Calculations on BiInLaSn [Pmmm] with r²SCAN+rVV10 yield a resistivity times mean free path along worst axis of 17.1 ×10⁻¹⁶ Ω m².
With r²SCAN+SOC, we obtain for chalcopyrite zinc tin arsenide (remark: The undoped crystal's own electrons and holes change the coefficient by 10 μV/K or more up to 10¹⁸ per cm³ at 600 K and up to 10¹⁹ at 900 K, and the second set's often at heavier doping and lower temperature too. Those values, of which some even have their sign reversed, hang on the gap, and on giving electrons and holes the same relaxation time. r2SCAN usually makes a gap too narrow. HSE06 gives these bands a gap of 0.71 eV) a undoped Seebeck coefficient with scattering by density of states (300 K) of -442 μV/K, a undoped Seebeck coefficient with scattering by density of states (600 K) of -200 μV/K and a undoped Seebeck coefficient with scattering by density of states (900 K) of -130 μV/K.
With r²SCAN with HSE06 band edges, we obtain for a Pb atom occupying a Bi lattice site in alpha-bismuth oxide [P21/c] (4e (0.02, 0.18, 0.36)) a zero phonon line (electron capture at charge 0) of 2.68 eV, a relaxation energy (electron capture at charge 0) of 0.79 eV, a mean phonon energy (electron capture at charge 0) of 48 meV, a lower bound on the Huang Rhys factor (electron capture at charge 0) of 16.6, a classical barrier to nonradiative capture (electron capture at charge 0) of 1.12 eV and an emission peak if radiative (electron capture at charge 0) of 1.88 eV.
With r²SCAN+rVV10 shifted to the HSE06 gap, we obtain for C12H22N6O10 [P-1] a refractive index at 589 nm (at 22° from b) of 1.54, a refractive index at 589 nm (at 34° from a) of 1.68 and a refractive index at 589 nm (at 21° from c) of 1.78.
With r²SCAN with HSE06 band edges, we obtain for a Co atom occupying a Li lattice site in beta-lithium boron nitride (4e site at (0.24, 0.21, 0.31), most favorable growth conditions for the defect) a formation energy with Fermi level in mid gap of 2.05 eV.
Calculations on AsC2Y4 [Cmcm] with r2SCAN meta-GGA yield an elastic constant (C44) of 55.8 GPa, an elastic constant (C55) of 70.4 GPa and an elastic constant (C66) of 79.1 GPa.
Calculations on CuPdTeO6 [C2/c] with r²SCAN+U yield an energy above hull of 15 meV/atom, a density of 6.53 g/cm³ and a formation energy with spin-orbit coupling of -0.844 eV/atom.
Calculations on AlCu2Ti3 [P4/mmm] with r²SCAN-L yield a density of states within about 0.2 eV of the Fermi level of 1.057 states/eV per atom.
With r²SCAN+rVV10 shifted to the HSE06 gap, we obtain for Sr2(C2HO4)2(C2O4)·2H2O [P21/c] an onset of direct absorption at 1 per μm of 5.24 eV, a calculated onset above band gap of 0.69 eV, an onset of direct absorption at 10 per μm of 6.25 eV, a direct absorption at 589 nm of 0.00 per μm and an efficiency of an ideal solar cell 0.5 μm thick by direct absorption of 0.0 %.
Calculations on LiNiO2 (lithium nickel oxide) [P21/c] with r²SCAN+U yield a mean spins with what they induce (Ni) of 1 μB.
Calculations on BeHg4Se5 [I-4] (ε_biax = -2% in the (001) plane) with r2SCAN meta-GGA yield a strain normal to the (001) plane of 2.640 %.
With r²SCAN+rVV10, we obtain for Bi3LaSn [Pbcm] a states at the Fermi level per eV per atom of its element (La 5d) of 0.29, a states at the Fermi level per eV per atom of its element (La 4f) of 0.086, a states at the Fermi level per eV per atom of its element (Sn 5s) of 0.046, a states at the Fermi level per eV per atom of its element (Sn 5p) of 0.24, a states at the Fermi level per eV per atom of its element (Bi 6s) of 0.024 and a states at the Fermi level per eV per atom of its element (Bi 6p) of 0.36.
With HSE06 hybrid DFT, we obtain for PdSe6Ta2 [C2/m] a calculated band gap of 0.00 eV. When it is measured, the band gap is 0 eV (a metal, no gap).
Calculations on KNi2(SeO4)2(OH)·H2O [Cm] with r²SCAN+U yield a Curie Weiss temperature of -5.2 K.
Calculations on the cubic Si(100)/hexagonal CaP(10-10) interface with r²SCAN+rVV10 with HSE06 band edges yield a valence offset (film less substrate) of -0.0278 eV and a conduction offset (film less substrate) of 0.0612 eV.
Calculations on BaNiRhZn [R3m] with r2SCAN meta-GGA yield a magnetic moment of 0.09 μB/atom.
Calculations on the (011) surface of PdSn [Pnma] with r2SCAN meta-GGA yield a work function of 4.43 eV.
Calculations on the O vacancy in Ta2O5 (tantalum pentoxide) [Cm] (Wyckoff site 2a, x = 0.32, y = 0, z = 0.16) with r²SCAN with HSE06 band edges (remark: further charges may be stable) yield a transition level above valence band (+2/0) of 3.82 eV and a transition level below conduction band (+2/0) of 0.82 eV.
With MACE-MPA-0 (machine-learned potential), we obtain for CoNi3Ag2 [P2/m] (on the lattice of CoNi3Cu2) (remark: without LO-TO splitting) a highest zone-center phonon of 341 cm-1.
With r²SCAN+rVV10, we obtain for ZrS2 (zirconium disulfide) [I4/m] an electron density of states mass of 3.5 m_e, an effective density of conduction states at 300 K of 1.7e+20 per cm³, a distance to the next conduction band of 0.00 eV, a hole mass of 0.78 m_e, a hole density of states mass of 1.8 m_e and an effective density of valence states at 300 K of 6.2e+19 per cm³.
Calculations on Cs2KSb [P63/mmc] with HSE06+D3 yield a formation energy of -0.52 eV/atom.
Calculations on P4PdSi4 [P1] with r2SCAN meta-GGA yield a mean phonon frequency of 299 cm-1, a Debye temperature of the mean phonon frequency of 573 K, a widest phonon gap of 8 cm-1, a zero point energy of 55.6 meV/atom and an isochoric specific heat at 298 K of 0.541 J/(g K).
With r2SCAN meta-GGA, we obtain for LaAu2GaSn [P4/nmm] a nearest neighbours (Au–Ga) of 2.58 Å, a nearest neighbours (Au–Sn) of 2.66 Å and a nearest neighbours (La–Ga) of 3.46 Å.
Calculations on AsLaPt3 [P4/nmm] with r2SCAN meta-GGA yield a quadrupole coupling size (As) of 17.0 MHz and a highest NQR line (As) of 8.52 MHz.